{"formula": "rhombohedral Y₄MgRu₂Cu", "sg": "#166", "xc": "r2SCAN meta-GGA", "bulk elastic modulus [GPa]": 86}
{"formula": "monoclinic KNaMoS₄", "sg": "#11", "xc": "r²SCAN+rVV10", "m_h* along b [m0]": 0.63, "effective hole mass along a direction tilted 10° from the normal to the b–c plane [m0]": 4.2, "valence-band hole effective mass at an angle of 10° to c [m0]": 11}
{"formula": "orthorhombic Ba₃GaAs₃", "sg": "#64", "measured": "Ba3GaAs3 (Pnma): volume = 32.41 Å³/atom (200 K, diffraction)", "xc": "r²SCAN+rVV10", "volume per atom [Å³ per atom]": 32.4}
{"formula": "cubic Sc₂O₃(100)/orthorhombic AlGaN₂(010) [wurtzite (10-10)] heterointerface", "xc": "r²SCAN+rVV10 with HSE06 band edges", "band offset VBM(Sc₂O₃) − VBM(AlGaN₂) [eV]": -1.16, "band offset CBM(Sc₂O₃) − CBM(AlGaN₂) [eV]": 0.134}
{"formula": "K2HgSnPo4", "sg": "I-42m", "xc": "HSE06 hybrid DFT", "calculated VBM–CBM gap [eV]": 0.45}
{"formula": "orthorhombic AgInSe₂", "sg": "#33", "xc": "HSE06+SOC", "ratio of electrical conductivity to relaxation time at 600 K without doping [×10¹⁸ per Ω m s]": 0.00023, "ratio of electrical conductivity to relaxation time at 900 K without doping [×10¹⁸ per Ω m s]": 0.011}
{"formula": "cubic Mg₆Cu₁₆Si₇", "sg": "#225", "xc": "r2SCAN meta-GGA", "remark": "without LO-TO splitting", "ω_max(Γ) [cm-1]": 410}
{"formula": "Hg2ZnTe3", "sg": "Cc", "case": "La on Hg's site, site 4a at 0 0.08 0", "xc": "DD-RSH-CAM", "(+/0) charge transition level above the VBM [eV]": 0.89, "(+/0) charge transition level below the CBM [eV]": 0.00}
{"formula": "LiPdO2", "sg": "P-1", "xc": "r²SCAN shifted to the HSE06 gap", "RI (long-wavelength limit)": 2.80, "high-frequency dielectric constant ε_∞": 7.83, "refractive index n (λ = 589 nm)": 3.17, "birefringence in the long-wavelength limit": 0.616, "birefringence at 589 nm": 1.274, "direct optical absorption onset E_onset at 1 μm⁻¹ [eV]": 1.66}
{"formula": "monoclinic FePS₃", "sg": "#12", "measured": "ordered moment = 4.52 μB (monoclinic layered, single crystal, for Fe, 2 K, single-crystal neutron diffraction)", "xc": "HSEsol", "Fe spin moment [Bohr magnetons]": 3.52}
{"formula": "PbAlTeO6", "sg": "P-31c", "xc": "r2SCAN meta-GGA", "interband imaginary permittivity ε″ at 0.5 eV": 0.00, "interband imaginary permittivity ε″ at 0.75 eV": 0.00, "interband imaginary permittivity ε″ at 1 eV": 0.00, "interband imaginary permittivity ε″ at 1.25 eV": 0.00, "interband imaginary permittivity ε″ at 1.5 eV": 0.02, "interband imaginary permittivity ε″ at 2 eV": 1.2}
{"formula": "cubic Ba₄PuNb₃O₁₂", "sg": "#229", "xc": "HSE06 hybrid DFT", "calculated band gap in one spin channel [eV]": 4.20}
{"formula": "ScAlCr2O6", "sg": "R3", "case": "at 600 K", "xc": "r²SCAN+U", "frequency ω at which the normalized cumulative κ_L reaches 50% [cm-1]": 109, "frequency ω at which the normalized cumulative κ_L reaches 90% [cm-1]": 280}
{"formula": "spinel MnFe2O4", "sg": "Fd-3m", "case": "at 300 K", "xc": "r²SCAN+U", "median phonon MFP for thermal transport [nm]": 120, "median v_g (heat carriers) [km s⁻¹]": 3.6, "median τ of heat-carrying phonons [ps]": 30}
{"formula": "monoclinic ordered Sr₄Te₁.₅Se₁.₅", "sg": "#12", "xc": "SOGGA11", "remark": "doubtful: it includes the strain energy of another functional's geometry", "alloy formation enthalpy from the R3̄m parent compounds Sr₄Te₃ and Sr₄Se₃ [meV per atom]": 19.99}
{"formula": "MgHgTe2", "sg": "I-42d", "xc": "derived from HSE06, and from the study of doping limits (r²SCAN+rVV10, against HSE06's band edges)", "energy difference between the n-type and p-type doping limits [eV]": 1.31}